Ba₂Pd(AsO₄)₂ (space group C2/m) (at 300 K) was studied in r2SCAN meta-GGA, where its κ_ph ∥ a equals 2.4 W/mK, its κ_lat (b axis) equals 3.3 W/mK and its κ_lat (c axis) equals 2.3 W/mK.
MnPS₃ (space group P3̄1m) (at 300 K) was studied in r2SCAN+rVV10, where its phonon thermal conductivity equals 4.9 W/mK, its lattice contribution to thermal conductivity in the isotopically pure limit equals 4.9 W/mK, its lattice thermal conductivity including grain-boundary scattering (100 nm grains) equals 3.1 W/mK, its thermal diffusivity of the lattice equals 2.8 mm²/s, its C_V per unit volume equals 1.74 MJ/(m³ K) and its specific-heat-weighted anharmonic phonon linewidth in percent of frequency equals 1.9. When MnPS3 (C2/m) is measured, the thermal conductivity is 1.1 W/(m K) (single crystal, along c, 300 K, time-resolved magneto-optical Kerr effect).
Cu4PtO5 (space group P2/m) (at 300 K) was studied in r2SCAN meta-GGA, where its κ_ph ∥ a equals 34 W/mK, its κ_lat (b axis) equals 28 W/mK and its κ_lat (c axis) equals 33 W/mK.
Mg₂HgZnSe₄ (space group I4̄2m) (at 300 K) was studied in r2SCAN+rVV10, where its phonon thermal conductivity equals 2.3 W/mK, its lattice contribution to thermal conductivity in the isotopically pure limit equals 2.3 W/mK, its lattice thermal conductivity including grain-boundary scattering (100 nm grains) equals 1.4 W/mK, its thermal diffusivity of the lattice equals 1.5 mm²/s, its C_V per unit volume equals 1.51 MJ/(m³ K) and its specific-heat-weighted anharmonic phonon linewidth in percent of frequency equals 2.1.
Ta₂Co₂GaSb (space group I4̄2d) (at 300 K) was studied in r2SCAN meta-GGA, where its phonon thermal conductivity equals 16 W/mK, its lattice contribution to thermal conductivity in the isotopically pure limit equals 16 W/mK, its lattice thermal conductivity including grain-boundary scattering (100 nm grains) equals 8.4 W/mK, its thermal diffusivity of the lattice equals 6.8 mm²/s, its C_V per unit volume equals 2.35 MJ/(m³ K) and its specific-heat-weighted anharmonic phonon linewidth in percent of frequency equals 0.48.
Within r2SCAN meta-GGA, ZnSnO₂ (space group C2/m) (at 300 K) is found to have a κ_ph ∥ a of 0.83 W/mK, a κ_lat (b axis) of 3.4 W/mK and a κ_lat (c axis) of 1.2 W/mK.
Within r2SCAN+U, ZnFeAlO4 (space group Imma) (at 300 K) is found to have a phonon thermal conductivity of 22 W/mK, a lattice contribution to thermal conductivity in the isotopically pure limit of 22 W/mK, a lattice thermal conductivity including grain-boundary scattering (100 nm grains) of 10 W/mK, a thermal diffusivity of the lattice of 7.3 mm²/s, a C_V per unit volume of 2.99 MJ/(m³ K) and a specific-heat-weighted anharmonic phonon linewidth in percent of frequency of 1.3.
TmNbO₄ (space group C2/c) (at 300 K) was studied in r2SCAN meta-GGA, where its phonon thermal conductivity equals 5.2 W/mK, its lattice contribution to thermal conductivity in the isotopically pure limit equals 5.2 W/mK, its lattice thermal conductivity including grain-boundary scattering (100 nm grains) equals 3.8 W/mK, its thermal diffusivity of the lattice equals 2.0 mm²/s, its C_V per unit volume equals 2.65 MJ/(m³ K) and its specific-heat-weighted anharmonic phonon linewidth in percent of frequency equals 2.4.